First-principles data

- CoNi2Al4 [R-3m, #166]: r2SCAN energy above the ground-state hull 4 meV/atom, cohesive energy 4.66 eV/atom, N(E_F) 0.18 per eV per atom, bare linear specific-heat coefficient γ_b 3.01 mJ/(mol K²), density 5.26 g cm⁻³
- Ru2PdPt8 [C2/m, #12]: r2SCAN energy above the ground-state hull 10 meV/atom, cohesive energy 5.66 eV/atom, N(E_F) 1.24 per eV per atom, bare linear specific-heat coefficient γ_b 32.1 mJ/(mol K²), density 18.89 g cm⁻³, ΔE_f with SOC -0.014 eV/atom
- BaCuSb [P63/mmc, #194]: r2SCAN+rVV10 energy above the ground-state hull 0.0 meV/atom, cohesive energy 3.89 eV/atom, N(E_F) 0.06 per eV per atom, bare linear specific-heat coefficient γ_b 0.42 mJ/(mol K²), density 6.22 g cm⁻³, ΔE_f with SOC -0.838 eV/atom
- Nb2Cr3Ir [P63/mmc]: r2SCAN energy above the ground-state hull 155 meV/atom, cohesive energy 5.18 eV/atom, N(E_F) 0.82 per eV per atom, bare linear specific-heat coefficient γ_b 11.52 mJ/(mol K²), density 10.09 g cm⁻³, ΔE_f with SOC -0.115 eV/atom
- MnRh4CuAl2 [P4/mmm, #123]: r2SCAN energy above the ground-state hull 10 meV/atom, cohesive energy 5.23 eV/atom, N(E_F) 0.54 per eV per atom, bare linear specific-heat coefficient γ_b 10.24 mJ/(mol K²), density 9.16 g cm⁻³
- CaNi3PtB [P6/mmm, #191]: r2SCAN energy above the ground-state hull 47 meV/atom, cohesive energy 5.11 eV/atom, N(E_F) 0.38 per eV per atom, bare linear specific-heat coefficient γ_b 5.40 mJ/(mol K²), density 8.92 g cm⁻³, ΔE_f with SOC -0.451 eV/atom
- SrCu12 [I4/mmm, #139]: r2SCAN energy above the ground-state hull 38 meV/atom, cohesive energy 3.73 eV/atom, N(E_F) 0.30 per eV per atom, bare linear specific-heat coefficient γ_b 9.2 mJ/(mol K²), density 8.09 g cm⁻³
- L10 MnAl: r2SCAN energy above the ground-state hull 0.0 meV/atom, cohesive energy 3.73 eV/atom, N(E_F) 0.36 per eV per atom, bare linear specific-heat coefficient γ_b 1.70 mJ/(mol K²), density 4.90 g cm⁻³; vs measured: MnAl (τ (L1_0), P4/mmm): density = 5.2 g/cm³
- La2NiZrS5 [Cmc21]: r2SCAN energy above the ground-state hull 38 meV/atom, cohesive energy 5.67 eV/atom, N(E_F) 0.06 per eV per atom, bare linear specific-heat coefficient γ_b 1.17 mJ/(mol K²), density 5.21 g cm⁻³
- SrPd2InGa [P4/nmm, #129]: r2SCAN energy above the ground-state hull 20 meV/atom, cohesive energy 3.79 eV/atom, N(E_F) 0.48 per eV per atom, bare linear specific-heat coefficient γ_b 5.70 mJ/(mol K²), density 7.51 g cm⁻³
- LaIr4In2Ge4 [I-42m, #121]: r2SCAN energy above the ground-state hull 0.0 meV/atom, cohesive energy 5.40 eV/atom, N(E_F) 0.26 per eV per atom, bare linear specific-heat coefficient γ_b 6.8 mJ/(mol K²), density 11.24 g cm⁻³, ΔE_f with SOC -0.587 eV/atom
- Ta2Se [P4/nmm]: r2SCAN+rVV10 energy above the ground-state hull 0.0 meV/atom, cohesive energy 7.00 eV/atom, N(E_F) 0.62 per eV per atom, bare linear specific-heat coefficient γ_b 4.38 mJ/(mol K²), density 12.94 g cm⁻³, ΔE_f with SOC -0.540 eV/atom; vs measured: Sommerfeld coefficient = 12.39 mJ/(mol K²) (from the low-temperature heat capacity, on a polycrystal)
- Mn3Zn [P4/mmm, #123]: r2SCAN energy above the ground-state hull 5 meV/atom, cohesive energy 2.85 eV/atom, N(E_F) 0.55 per eV per atom, bare linear specific-heat coefficient γ_b 5.16 mJ/(mol K²), density 6.59 g cm⁻³
- EuV2Al20 [Fd-3m, #227]: r2SCAN energy above the ground-state hull 0.0 meV/atom, cohesive energy 3.84 eV/atom, N(E_F) 0.34 per eV per atom, bare linear specific-heat coefficient γ_b 18.6 mJ/(mol K²), density 3.51 g cm⁻³
- Ba2NpVS6 [C2/m]: r2SCAN energy above the ground-state hull 76 meV/atom, cohesive energy 4.93 eV/atom, N(E_F) 0.18 per eV per atom, bare linear specific-heat coefficient γ_b 4.3 mJ/(mol K²), density 5.15 g cm⁻³, ΔE_f with SOC -1.858 eV/atom
- La3PdAl3Ge2 [P-62m, #189]: r2SCAN energy above the ground-state hull 51 meV/atom, cohesive energy 4.63 eV/atom, N(E_F) 0.46 per eV per atom, bare linear specific-heat coefficient γ_b 9.72 mJ/(mol K²), density 6.05 g cm⁻³
- Hf6PdGe2 [P-62m, #189]: r2SCAN energy above the ground-state hull 89 meV/atom, cohesive energy 6.12 eV/atom, N(E_F) 0.71 per eV per atom, bare linear specific-heat coefficient γ_b 15.03 mJ/(mol K²), density 12.47 g cm⁻³, ΔE_f with SOC -0.563 eV/atom
- CaPd2Ga5 [Immm, #71]: r2SCAN energy above the ground-state hull 49 meV/atom, cohesive energy 3.60 eV/atom, N(E_F) 0.26 per eV per atom, bare linear specific-heat coefficient γ_b 4.88 mJ/(mol K²), density 6.93 g cm⁻³
- ThPtAl4Ge2 [R-3m, #166]: r2SCAN energy above the ground-state hull 0.0 meV/atom, cohesive energy 4.91 eV/atom, N(E_F) 0.29 per eV per atom, bare linear specific-heat coefficient γ_b 5.36 mJ/(mol K²), density 7.03 g cm⁻³, ΔE_f with SOC -0.690 eV/atom
- TiCu2 [P6/mmm, #191]: r2SCAN energy above the ground-state hull 23 meV/atom, cohesive energy 4.26 eV/atom, N(E_F) 0.62 per eV per atom, bare linear specific-heat coefficient γ_b 4.38 mJ/(mol K²), density 7.46 g cm⁻³
- MgPt2Zn2 [P4/mbm, #127]: r2SCAN energy above the ground-state hull 25 meV/atom, cohesive energy 3.85 eV/atom, N(E_F) 0.22 per eV per atom, bare linear specific-heat coefficient γ_b 2.65 mJ/(mol K²), density 11.85 g cm⁻³, ΔE_f with SOC -0.618 eV/atom
- HfVAl [Cmcm]: r2SCAN energy above the ground-state hull 71 meV/atom, cohesive energy 5.16 eV/atom, N(E_F) 0.55 per eV per atom, bare linear specific-heat coefficient γ_b 3.90 mJ/(mol K²), density 8.26 g cm⁻³, ΔE_f with SOC -0.285 eV/atom
- LaNiAs2 [I-4m2, #119]: r2SCAN energy above the ground-state hull 42 meV/atom, cohesive energy 4.61 eV/atom, N(E_F) 0.41 per eV per atom, bare linear specific-heat coefficient γ_b 3.84 mJ/(mol K²), density 7.03 g cm⁻³
- AuSn5Te4 [I4/mmm, #139]: r2SCAN+rVV10 energy above the ground-state hull 63 meV/atom, cohesive energy 3.31 eV/atom, N(E_F) 0.28 per eV per atom, bare linear specific-heat coefficient γ_b 6.6 mJ/(mol K²), density 7.35 g cm⁻³, ΔE_f with SOC -0.180 eV/atom
- Pd5AuAs [P4/mmm, #123]: r2SCAN energy above the ground-state hull 0.0 meV/atom, cohesive energy 4.09 eV/atom, N(E_F) 0.44 per eV per atom, bare linear specific-heat coefficient γ_b 7.21 mJ/(mol K²), density 11.95 g cm⁻³, ΔE_f with SOC -0.264 eV/atom
- ZrTi2Pd9 [P4/mmm, #123]: r2SCAN energy above the ground-state hull 16 meV/atom, cohesive energy 5.04 eV/atom, N(E_F) 0.30 per eV per atom, bare linear specific-heat coefficient γ_b 8.4 mJ/(mol K²), density 10.45 g cm⁻³
- Y6Fe2Zn [Immm, #71]: r2SCAN energy above the ground-state hull 69 meV/atom, cohesive energy 3.97 eV/atom, N(E_F) 0.84 per eV per atom, bare linear specific-heat coefficient γ_b 17.73 mJ/(mol K²), density 5.14 g cm⁻³
- Mn2Co [I4/mmm, #139]: r2SCAN energy above the ground-state hull 0.0 meV/atom, cohesive energy 3.95 eV/atom, N(E_F) 0.15 per eV per atom, bare linear specific-heat coefficient γ_b 1.08 mJ/(mol K²), density 7.45 g cm⁻³
- Ta6VMo [I4/mmm, #139]: r2SCAN energy above the ground-state hull 36 meV/atom, cohesive energy 7.31 eV/atom, N(E_F) 0.93 per eV per atom, bare linear specific-heat coefficient γ_b 17.60 mJ/(mol K²), density 14.82 g cm⁻³, ΔE_f with SOC -0.060 eV/atom
- La8RuSn2 [C2/m, #12]: r2SCAN energy above the ground-state hull 58 meV/atom, cohesive energy 4.48 eV/atom, N(E_F) 1.02 per eV per atom, bare linear specific-heat coefficient γ_b 26.3 mJ/(mol K²), density 6.96 g cm⁻³, ΔE_f with SOC -0.459 eV/atom
- Ba3Ag3In [Cmcm, #63]: r2SCAN energy above the ground-state hull 32 meV/atom, cohesive energy 2.78 eV/atom, N(E_F) 0.70 per eV per atom, bare linear specific-heat coefficient γ_b 11.55 mJ/(mol K²), density 6.11 g cm⁻³
- Mg4Rh3Ag [R-3m]: r2SCAN energy above the ground-state hull 3 meV/atom, cohesive energy 3.70 eV/atom, N(E_F) 0.37 per eV per atom, bare linear specific-heat coefficient γ_b 6.88 mJ/(mol K²), density 6.96 g cm⁻³